Computed values

RbKF2 [P4/mmm] | PET-OMAD-S (machine-learned potential) | isotropically averaged linear thermal expansion coefficient (TEC) at 300 K 43.44 ×10⁻⁶ K⁻¹ | Grüneisen parameter at 300 K 1.959 | CP(T = 300 K) 103.00 J/(mol K) | entropy S at T = 298.15 K 152.88 J/(mol K)
K4ZnP2 [R-3m] | PBEsol, harmonic | highest phonon frequency calculated with PBEsol 438 cm^-1 | largest imaginary phonon frequency from PBEsol (shown as negative, 0 if none) 0 cm^-1 | lowest q = 0 optical phonon frequency ω calculated with PBEsol (imaginary frequencies given as negative) 53 cm^-1 | isochoric heat capacity at T = 298 K from harmonic lattice dynamics (DFT-PBEsol) 166.6 J/(mol K) | PBEsol potassium phonon band center 99 cm^-1 | PBEsol rms displacement of K along one axis at 298 K 0.178 Å
Bi2Al2Cr2O9 [Pbam] | a learned potential, harmonic, at constant volume, on a structure that the potential relaxed and DFT didn't | lattice specific heat Cv at 298 K (harmonic phonons, ML potential) 268 J/(mol K)
PdZr3S6 [P31m] | a learned potential, harmonic, on a structure that the potential relaxed and DFT didn't | edge ratio ν_high/ν_low of the lowest-lying vibrational band gap predicted by an ML potential (1 for a gapless spectrum) 1.1 | zero-point vibrational energy (ZPVE) from a machine-learning interatomic potential 41.0 meV atom⁻¹ | vibrational entropy at 298 K from a machine-learning potential 281 J/(mol K)
CsTe4 [P21/c] | a learned potential, harmonic, at constant volume, on a structure that the potential relaxed and DFT didn't | lattice specific heat Cv at 298 K (harmonic phonons, ML potential) 122.5 J/(mol K)
Li2ThSb2 [P-3m1] | r2SCAN+rVV10, harmonic | high-to-low edge ratio of the lowest-lying vibrational band gap at the r2SCAN level (1 if no gap opens) 1.78 | vibrational zero-point energy at the r²SCAN level 33.1 meV atom⁻¹ | lattice vibrational entropy (r2SCAN, T = 298 K) 172.0 J/(mol K)
Lu3PbC [Pm-3m] | PBEsol | lowest q = 0 optical phonon frequency ν_opt (minus sign if imaginary) 87.10 cm^-1 | isotropically averaged linear thermal expansion coefficient (TEC) at 300 K 9.158 ×10⁻⁶ K⁻¹ | Grüneisen parameter at 300 K 1.375 | CP(T = 300 K) 116.90 J/(mol K) | entropy S at T = 298.15 K 191.60 J/(mol K)
K2NaSb [P42/mmc] | r2SCAN+rVV10, harmonic | high-to-low edge ratio of the lowest-lying vibrational band gap at the r2SCAN level (1 if no gap opens) 1 | vibrational zero-point energy at the r²SCAN level 18.1 meV atom⁻¹ | lattice vibrational entropy (r2SCAN, T = 298 K) 188.0 J/(mol K)
La2SmV3O12 [I41/amd] | a learned potential, quasi-harmonic to first order, at constant pressure, on a structure that the potential relaxed and DFT didn't | constant-pressure heat capacity at 300 K from a machine-learning potential 338 J/(mol K)
B3N2P [I-4m2] | PBEsol | entropy S at T = 298.15 K 36.540 J/(mol K)
LiCa2Pd2 [Immm] | PBEsol, harmonic | edge ratio ν_high/ν_low of the lowest-frequency vibrational band gap calculated with PBEsol (1 if no gap opens) 1.26 | ZPE (PBEsol) 31.0 meV atom⁻¹ | PBEsol vibrational entropy S_vib at 298 K 177.0 J/(mol K) | isochoric heat capacity at T = 298 K from harmonic lattice dynamics (DFT-PBEsol) 116.5 J/(mol K)
VRuSi [F-43m] | PBEsol | lowest q = 0 optical phonon frequency ν_opt (minus sign if imaginary) 211.2 cm^-1 | isotropically averaged linear thermal expansion coefficient (TEC) at 300 K 6.458 ×10⁻⁶ K⁻¹ | Grüneisen parameter at 300 K 1.493 | CP(T = 300 K) 71.10 J/(mol K) | entropy S at T = 298.15 K 84.78 J/(mol K)
LiCuIn2O4 [P-3m1], element: Li | a learned potential, harmonic, on a structure that the potential relaxed and DFT didn't | edge ratio ν_high/ν_low of the lowest-lying vibrational band gap predicted by an ML potential (1 for a gapless spectrum) 1.08 | zero-point vibrational energy (ZPVE) from a machine-learning interatomic potential 58.6 meV atom⁻¹ | vibrational entropy at 298 K from a machine-learning potential 181.6 J/(mol K) | MLIP-predicted mean lithium phonon frequency 240 cm^-1 | √⟨u²⟩ per Cartesian direction for Li at T = 298 K (machine-learned force field) 0.258 Å
ZrWC2 [P-6m2] | PET-OMAD-S (machine-learned potential) | entropy S at T = 298.15 K 70.84 J/(mol K)
rock-salt NaBr | PBEsol | isotropically averaged linear thermal expansion coefficient (TEC) at 300 K 40.02 ×10⁻⁶ K⁻¹ | Grüneisen parameter at 300 K 1.676 | CP(T = 300 K) 51.52 J/(mol K) | entropy S at T = 298.15 K 86.38 J/(mol K) [measured: linear thermal expansion coefficient = 42 10⁻⁶/K (rocksalt, 293 K), Grüneisen parameter = 1.56, heat capacity = 51.4 J/(mol K) (298.15 K, evaluated compilation), standard entropy = 86.8 J/(mol K) (298 K)]
rock-salt KBr, at a pressure of 1.5 GPa | PBEsol | isotropically averaged linear thermal expansion coefficient (TEC) at 300 K 26.43 ×10⁻⁶ K⁻¹ | Grüneisen parameter at 300 K 1.442 | CP(T = 300 K) 50.44 J/(mol K) | entropy S at T = 298.15 K 90.46 J/(mol K) [measured: KBr (Fm-3m) at ambient pressure: Grüneisen parameter = 1.49 (high-temperature limit, thermal expansion data), heat capacity = 52.3 J/(mol K) (298 K), standard entropy = 95.9 J/(mol K) (298.15 K, evaluated compilation); KBr (cubic, Fm-3m) at ambient pressure: linear thermal expansion coefficient = 43 10⁻⁶/K (single crystal)]
BeInAlTe4 [I-4] | PBEsol, harmonic | PBEsol vibrational entropy S_vib at 298 K 265.3 J/(mol K) | PBEsol-calculated frequency of the lowest-lying cell-doubling phonon (negative for an unstable mode) 36 cm^-1 | highest Γ-point phonon frequency without LO-TO splitting (PBEsol) 469 cm^-1 | mean vibrational frequency calculated with the PBEsol functional 173 cm^-1 | ZPE (PBEsol) 32.2 meV atom⁻¹ | edge ratio ν_high/ν_low of the lowest-frequency vibrational band gap calculated with PBEsol (1 if no gap opens) 1.13
half-Heusler LuNiSb | PBEsol | lowest q = 0 optical phonon frequency ν_opt (minus sign if imaginary) 161.4 cm^-1 | isotropically averaged linear thermal expansion coefficient (TEC) at 300 K 10.25 ×10⁻⁶ K⁻¹ | Grüneisen parameter at 300 K 1.644 | CP(T = 300 K) 72.66 J/(mol K) | entropy S at T = 298.15 K 107.04 J/(mol K)
Pb2AlCl7 [Pmn21] | a learned potential, harmonic, at constant volume, on a structure that the potential relaxed and DFT didn't | lattice specific heat Cv at 298 K (harmonic phonons, ML potential) 232 J/(mol K)
LiF | PET-OMAD-S (machine-learned potential) | isotropically averaged linear thermal expansion coefficient (TEC) at 300 K 33.52 ×10⁻⁶ K⁻¹ | Grüneisen parameter at 300 K 1.895 | CP(T = 300 K) 42.96 J/(mol K) | entropy S at T = 298.15 K 35.86 J/(mol K) [measured: linear thermal expansion coefficient = 33.9 10⁻⁶/K (rocksalt, 293 K), Grüneisen parameter = 1.6 (rock salt, single crystal, 300 K, from expansion, bulk modulus and heat capacity), heat capacity = 41.6 J/(mol K) (298.15 K, evaluated compilation), standard entropy = 35.9 J/(mol K) (cubic, 298 K)]
alpha-Ti2Be17 | PET-MAD, by thermodynamic integration | Tm (universal MLIP) 2040 K | latent heat of fusion (universal MLIP) 511 kJ/mol | relative volume change upon melting from a universal machine-learning interatomic potential 7.0 % [measured: melting point = 1905 K (rhombohedral)]
cubic Laves phase HoAl2 | PBEsol, quasi-harmonic to first order, at constant pressure | PBEsol specific heat at constant pressure at 300 K 71.1 J/(mol K)
Ni2Ga3 [P-3m1] | PBEsol, quasi-harmonic to first order, at constant pressure, with the electrons' part, if any | PBEsol specific heat at constant pressure at 300 K 120.5 J/(mol K)
SnSi3 [R3m] | PET-OMAD-S (machine-learned potential) | lowest q = 0 optical phonon frequency ν_opt (minus sign if imaginary) 63.19 cm^-1 | isotropically averaged linear thermal expansion coefficient (TEC) at 300 K 3.999 ×10⁻⁶ K⁻¹ | linear thermal expansion coefficient perpendicular to the c axis at 300 K 2.955 ×10⁻⁶ K⁻¹ | c-axis coefficient of thermal expansion (CTE) at 300 K 6.087 ×10⁻⁶ K⁻¹ | Grüneisen parameter at 300 K 0.544 | CP(T = 300 K) 86.08 J/(mol K)
GeSi2 [P3m1] | PBEsol | lowest q = 0 optical phonon frequency ν_opt (minus sign if imaginary) 72.70 cm^-1 | isotropically averaged linear thermal expansion coefficient (TEC) at 300 K 3.341 ×10⁻⁶ K⁻¹ | linear thermal expansion coefficient perpendicular to the c axis at 300 K 3.226 ×10⁻⁶ K⁻¹ | c-axis coefficient of thermal expansion (CTE) at 300 K 3.570 ×10⁻⁶ K⁻¹ | Grüneisen parameter at 300 K 0.510 | CP(T = 300 K) 63.18 J/(mol K)
CsCl-type YZn | PBEsol | isotropically averaged linear thermal expansion coefficient (TEC) at 300 K 12.14 ×10⁻⁶ K⁻¹ | Grüneisen parameter at 300 K 1.278 | CP(T = 300 K) 50.64 J/(mol K) | entropy S at T = 298.15 K 84.08 J/(mol K)
NaPaO3 [Im-3], temperature: 300 | PET-MAD, anharmonic (SCPH), at 300 K (on a structure that the potential relaxed and DFT didn't) | volume at 300 K from SCPH with a machine-learned potential 14.75 Å³/atom | vibrational entropy at 300 K by SCPH in a learned potential 128.5 J/(mol K)
SrMo2N2 [R-3m], element: Mo | a learned potential, harmonic, on a structure that the potential relaxed and DFT didn't | edge ratio ν_high/ν_low of the lowest-lying vibrational band gap predicted by an ML potential (1 for a gapless spectrum) 1.72 | zero-point vibrational energy (ZPVE) from a machine-learning interatomic potential 53.9 meV atom⁻¹ | vibrational entropy at 298 K from a machine-learning potential 119.0 J/(mol K) | MLIP-predicted mean molybdenum phonon frequency 162 cm^-1
cubic ScN | PET-OMAD-S (machine-learned potential) | isotropically averaged linear thermal expansion coefficient (TEC) at 300 K 7.902 ×10⁻⁶ K⁻¹ | Grüneisen parameter at 300 K 1.640 | CP(T = 300 K) 37.84 J/(mol K) | entropy S at T = 298.15 K 29.62 J/(mol K) [measured: linear thermal expansion coefficient = 8.1 10⁻⁶/K (Debye-Scherrer X-ray diffraction), heat capacity = 37 J/(mol K), standard entropy = 29.7 J/(mol K) (cubic, 298 K)]
ZnBrCl [Pna21] | PBEsol, harmonic | edge ratio ν_high/ν_low of the lowest-frequency vibrational band gap calculated with PBEsol (1 if no gap opens) 1.49 | ZPE (PBEsol) 26.2 meV atom⁻¹ | PBEsol vibrational entropy S_vib at 298 K 125.7 J/(mol K)
NaFeF6 [R-3] | PBEsol, harmonic | edge ratio ν_high/ν_low of the lowest-frequency vibrational band gap calculated with PBEsol (1 if no gap opens) 1.65 | ZPE (PBEsol) 55.6 meV atom⁻¹ | PBEsol vibrational entropy S_vib at 298 K 221.6 J/(mol K) | isochoric heat capacity at T = 298 K from harmonic lattice dynamics (DFT-PBEsol) 161.6 J/(mol K)
RbCdP [P63/mmc] | a learned potential, harmonic, on a structure that the potential relaxed and DFT didn't | edge ratio ν_high/ν_low of the lowest-lying vibrational band gap predicted by an ML potential (1 for a gapless spectrum) 1.91 | zero-point vibrational energy (ZPVE) from a machine-learning interatomic potential 24.9 meV atom⁻¹ | vibrational entropy at 298 K from a machine-learning potential 125.7 J/(mol K)